First-principles data

Si5O7Cl6 (C2) was studied in r2SCAN meta-GGA, where its ρ equals 1.74 g/cc, its decomposition energy ΔE_d (compound minus competing phases) equals 13 meV/atom and its energy of cohesion equals 5.19 eV atom⁻¹.

Within r2SCAN+rVV10, CoCs4Se2I2 (Immm) is found to have a ρ of 4.43 g/cc, a decomposition energy ΔE_d (compound minus competing phases) of 50 meV/atom and an energy of cohesion of 3.14 eV atom⁻¹.

Within r2SCAN meta-GGA, ZnSr2H6 (Fm-3m) is found to have a total magnetic moment per atom of 0.00 μB/atom.

Within r2SCAN meta-GGA, CdGeN2 (Pca21) is found to have an average volume per atom of 13.1 Å³/atom.

Within r2SCAN meta-GGA, LiBS3 (Aea2) is found to have a calculated E_g^dir of 2.27 eV.

As measured, TaKO3 (Pm-3m) has a volume of 12.69 Å³/atom (298 K, diffraction). defect pyrochlore TaKO3 was studied in r2SCAN meta-GGA, where its average volume per atom equals 14.8 Å³/atom.

Experimentally, Sr3Cu2Sc2O5S2 (I4/mmm) has a band gap of 3.1 eV. Within r2SCAN+rVV10, Sr3Cu2Sc2O5S2 (I4/mmm) is found to have a calculated energy band gap of 2.32 eV.

Within GLLB-SC, a sheet of Pt2Sn2Se5S3 (remark: doubtful: differences from other cells or methods may come from unequal k-meshes, smearings or other settings) is found to have an electron band mass of 0.51 m_e.